Q: What does r2SCAN give for BeZr4C4 (space group P3m1)?
A: The magnetic moment per atom is 0.00 μ_B/atom.

Q: What does r2SCAN+U give for FeNaF4 (space group P-1)?
A: The formation energy from the elements is -2.74 eV atom⁻¹.

Q: What does r2SCAN give for Al2NiThSi (space group I4mm)?
A: The ρ is 7.00 g/cm^3, the ΔE vs. competing phases is -31 meV per atom, the atomization energy per atom is 5.20 eV atom⁻¹ and the DOS at the Fermi level is 0.40 per eV per atom.

Task: estimate the PET-MAD corrected by r2SCAN, by classical dynamics at 300 K result for ZnSiO3 (space group Cmme) (temperature: 1200).
Answer: αL(300 K) from MD with a DFT-corrected MLIP -5.3 ppm/°C

Q: What does r2SCAN+D4 give for CN2S2Br2 (space group P21/m)?
A: The magnetic moment per atom is 0.00 μ_B/atom.

Q: What does r2SCAN give for Y2MgRh (space group Fm-3m)?
A: The formation energy from the elements is -0.40 eV atom⁻¹.

Task: estimate the PBE result for tetragonal ScKRb2F6.
Answer: ρ 3.20 g/cm^3, ΔE vs. competing phases -8 meV per atom and atomization energy per atom 4.65 eV atom⁻¹

Task: estimate the PBE result for BeNbSi (space group P4/nmm).
Answer: formation energy from the elements -0.37 eV atom⁻¹

Task: estimate the r2SCAN+U result for ZrFeF6 (space group Immm).
Answer: site magnetic moment (max.) 3.51 Bohr magnetons, net magnetization 0.00 T and energy gain of the FM state over the most stable alternative spin configuration -1 meV per magnetic atom

Q: What does r2SCAN give for SnCr2S4 (space group Imma)?
A: The site magnetic moment (max.) is 2.94 Bohr magnetons, the net magnetization is 0.50 T, the abs(P(EF)) is 68 % and the energy gain of the FM state over the most stable alternative spin configuration is 7 meV per magnetic atom.

Q: What does HSE06 give for LaBiTa2O8 (space group C2)?
A: The calculated direct band gap is 4.87 eV.

Q: What does PBE give for ZrSiO4 (space group I41/amd) (at 20 GPa)?
A: The average volume per atom is 10.3 Å3/atom.
As measured, ZrSiO4 (I41/amd) at ambient pressure has a volume of 10.97 Å³/atom (diffraction).

Q: What does PBEsol give for Zn2SiO4 (space group Pbam)?
A: The εs is 16.3.
When Zn2SiO4 (willemite) is measured, the static permittivity is 6.6 (ceramic, millimeter-wave frequency).

Task: estimate the Tersoff (force field) result for ordered Ge0.125Si0.875 (space group P-4m2).
Answer: lowest optical phonon frequency at Γ (imaginary shown as negative) 135.0 cm⁻¹

Q: What does PBE+D4 give for cubic BAs (space group F-43m) ((001) biaxial strain, ε∥ = +3%, ε⊥ = 0)?
A: The calculated band-gap energy is 0.86 eV.
In experiments on unstrained BAs (cubic (zinc blende), F-43m), the band gap is 1.82 eV (single crystal, 300 K, UV-visible absorption).

Task: estimate the r2SCAN result for GaMg2 (space group Pnma).
Answer: flat-surface solar absorptance 24 %, plasmonic quality factor −ε1/ε2 at 350 nm 2.08, power reflection coefficient at 350 nm 80 %, T_vis (daylight, 10 nm thick film) 12 %, absolute reflectance anisotropy between polarizations at 350 nm 2 points and ωp,mid/ωp,max (principal values) 0.85

Task: estimate the r2SCAN result for ZrCuSiP (space group P4/nmm).
Answer: ρ 5.83 g/cm^3, ΔE vs. competing phases 18 meV per atom, atomization energy per atom 5.20 eV atom⁻¹ and DOS at the Fermi level 0.14 per eV per atom

Q: What does r2SCAN+U give for VTl2F6 (space group I4/mmm) (remark: the magnetic order is undecided)?
A: The magnetic moment per atom is 0.11 μ_B/atom.

Q: What does PBE give for MnS3 (space group Im-3)?
A: The ρ is 4.06 g/cm^3, the ΔE vs. competing phases is 126 meV per atom, the atomization energy per atom is 3.58 eV atom⁻¹ and the DOS at the Fermi level is 0.29 per eV per atom.

Q: What does PBE give for Pt2MnB (space group C2/m)?
A: The site magnetic moment (max.) is 3.51 Bohr magnetons, the net magnetization is 0.00 T, the abs(P(EF)) is 0.0 % and the energy gain of the FM state over the most stable alternative spin configuration is -116 meV per magnetic atom.

Task: estimate the PBE result for a sheet of BiPS3.
Answer: E_vac − E_CBM 5.29 eV

Task: estimate the PBEsol result for ordered Al0.25In0.75P (space group P-43m) (remark: doubtful).
Answer: εs 13.1

Q: What does HSE06 with charge correction, and PBE+U band edges corrected to HSE06 give for the Ba–O center in Ga35In1N36?
A: The Et − Ev is 0.8621 eV and the Eem is 1.83 eV.

Q: What does r2SCAN give for Pd2RhMn5 (space group I4/mmm)?
A: The ρ is 8.32 g/cm^3, the atomization energy per atom is 4.07 eV atom⁻¹ and the DOS at the Fermi level is 0.47 per eV per atom.

Task: estimate the DD-r2SCANH with spin-orbit coupling result for ZnInGaSe4 (space group I-4).
Answer: difference between the lowest direct and fundamental band gaps (E_dir − Eg) in DD-r2SCANH 0.00 eV

Q: What does PBE give for rhombohedral TiBaO3 (uniaxially strained by +3% along [0001], zero transverse strain)?
A: The total energy per atom referenced to zero strain is 6.782 meV per atom and the uniaxial stress (tension positive) is 5.100 GPa.

Q: What does r2SCAN+rVV10 give for AlNiMn2 (space group Pmma)?
A: The ρ is 6.28 g/cm^3, the ΔE vs. competing phases is 45 meV per atom, the atomization energy per atom is 4.19 eV atom⁻¹ and the DOS at the Fermi level is 0.55 per eV per atom.

Q: What does r2SCAN+D3 give for SrLaBrF4 (space group R3m)?
A: The formation energy from the elements is -4.01 eV atom⁻¹.

Q: What does PET-OMat-S (machine-learned potential) give for BN (space group F-43m) (-1.5% strain applied along the [110] axis)?
A: The lattice thermal conductivity at 300 K, averaged over x, y and z is 808.6 W/(m·K) and the mean κ_lat of the monoisotopic crystal at T = 300 K is 1670 W/(m·K).
Measurements on unstrained BN (cubic, F-43m) find a thermal conductivity of 6 W/(cm K) (300 K).

Task: estimate the SevenNet-0 (machine-learned potential) result for IrRu (space group P-3m1).
Answer: formation energy from the elements 0.06 eV atom⁻¹

Q: What does PBEsol give for CsRbO6Br2 (space group R3m)?
A: The calculated band-gap energy is 3.79 eV.

Task: estimate the r2SCAN+rVV10 result for α-BiBr (space group C2/m).
Answer: average volume per atom 34.6 Å3/atom
As measured, it has a volume of 33.90 Å³/atom (diffraction).